First-principles data

Compound & Space group & System & experiment & Theory & Cell volume per atom [Å3/atom] \\
\hline
Hf2VRh & P4/mmm, tetragonal & - & - & r²SCAN & 17.8 \\
Mg2Cd2HgSeTe4 & Cm & - & - & r²SCAN & 33.3 \\
Pd4Sb & I4/m, tetragonal & - & - & r²SCAN & 15.9 \\
NaCoF4 & P21/c, monoclinic & - & - & r2SCAN+U & 12.5 \\
InAl2NP2 & Imm2, orthorhombic & under an applied pressure of 4 GPa & - & AM05 & 17.7 \\
Rh5GeSi2 & Pbam, orthorhombic & - & - & r²SCAN & 13.6 \\
Ga5N3P2 & R3m, rhombohedral & - & - & SevenNet-l3i5 (machine-learned potential) & 15.1 \\
Y4SbPS2 & P2/m, monoclinic & - & - & r²SCAN & 23.8 \\
HfMnFe & Imma & - & - & r²SCAN & 14.6 \\
La2Mg3Ge3 & Im-3m, cubic & spin-restricted & - & r²SCAN & 24.7 \\
MgPt2Sn2 & Pmmn, orthorhombic & - & - & r²SCAN & 19.8 \\
ordered In0.5Ga0.5Al5N5As & P1, triclinic & +1% [100] uniaxial strain & - & PBEsol & 12.6 \\
Mg3PdIn3Ge2 & P-62m, hexagonal & - & - & r²SCAN & 20.5 \\
RhGe2 & I4/mcm & - & - & r²SCAN & 15.7 \\
Cs4BeSb2 & R-3m, rhombohedral & - & - & PBEsol & 48.3 \\
Cs2PdICl6 & I4/mmm & - & - & r2SCAN+rVV10 & 31.2 \\
AlSbO4 & P21212, orthorhombic & - & - & r2SCAN+rVV10 & 10.0 \\
HfMoO5 & P-1, triclinic & - & - & r2SCAN+rVV10 & 12.0 \\
pyrophyllite dehydroxylate (Al2Si4O11) & - & -0.75% [010] uniaxial strain & unstrained Al2Si4O11 (P-1): volume = 13.02 Å³/atom (diffraction) & rVV10 & 13.1 \\
Cu & - & - & volume = 11.81 Å³/atom (diffraction) & PBEsol & 11.3 \\
VMoPtNi & Pmmm, orthorhombic & - & - & r²SCAN & 13.4 \\
tetragonal PdO & P42/mmc, tetragonal & - & volume = 12.23 Å³/atom (diffraction) & LAK & 13.2 \\
YAl6BN8 & P3m1 & - & - & r²SCAN & 10.7 \\
YBi3O4Se2 & Amm2 & - & - & PBEsol & 17.9 \\